DFT results

DFT (PBE) predicts that ordered PtIn1.5Ga0.5 (P-4m2) (P = 4.5 GPa) has a cell volume per atom of 20.6 Å^3/atom. PBE+D3(BJ) predicts that a two-dimensional (2D) nanosheet of ordered Sn0.75Ge0.25S0.25Se1.75 (in-plane ε_xx = ε_yy = +1%) (remark: doubtful) has an electron affinity χ of 5.60 eV. r2SCAN+D4 predicts that Bi2O2S (Pnnm) has a calculated smallest direct band-gap energy E_g,dir of 1.61 eV. r2SCAN meta-GGA predicts that AlMg2NaS4 (I-42m) has a density ρ of 2.08 g/cc and an atomization energy per atom of 4.01 eV per atom. optB86b-vdW gives YOBr (P4/nmm) a sliding barrier ΔE_slide of 6.43 meV/Å^2 and an interlayer sliding barrier (at the harder gap if there are two) of 6.43 meV/Å^2. DFT (PBEsol) predicts that alpha-AlH3 (-1% (10-10) biaxial strain) has a v_L (polycrystal) of 8.295 km/s, a polycrystalline shear wave velocity of 5.600 km/s and a Debye temperature (elastic) of 920.0 K. r2SCAN meta-GGA predicts that AlGa2N3 (P3m1) has a m_e* of 0.22 mₑ. r2SCAN meta-GGA predicts that LiMo2O8Tl3 (P6_3mc) has a density ρ of 6.33 g/cc, an energy above the lowest-energy combination of other phases of -5 meV per atom and an atomization energy per atom of 4.83 eV per atom. r2SCAN+D4 gives H4INO3 (R3m) an enthalpy of formation of -0.51 eV per atom. In the lab, H4INO3 (Pna21) shows a formation enthalpy of -0.444 eV/atom (298 K). r2SCAN meta-GGA gives Li (Fm-3m) a ρ(300 K) of 8.8 uOhm cm. In experiments on Li (Im-3m), the resistivity is 8.55 μΩ cm (273 K, conductivity). HSE06 hybrid DFT predicts that TlIO3 (R3m) has a calculated smallest direct band-gap energy E_g,dir of 3.67 eV. HSE06 hybrid DFT gives Li4Sr3V2N6 (C2/m) a calculated smallest direct band-gap energy E_g,dir of 0.93 eV. r2SCAN+U gives NiO6PbSi2 (C2/c) a density ρ of 5.92 g/cc and an energy above the lowest-energy combination of other phases of 20 meV per atom. r2SCAN meta-GGA gives cubic AsB a cell volume per atom of 13.7 Å^3/atom. In experiments on AsB (F-43m), the volume is 13.63 Å³/atom (diffraction). r2SCAN+rVV10 gives As6Cs3Ni2Ru4 (Immm) a density ρ of 6.59 g/cc, an atomization energy per atom of 4.37 eV per atom and a Fermi-level density of states of 0.183 per eV per atom. r2SCAN meta-GGA gives Cs2O12Pt3Te2 (C2/m) a density ρ of 5.56 g/cc, an energy above the lowest-energy combination of other phases of 26 meV per atom and an atomization energy per atom of 4.03 eV per atom.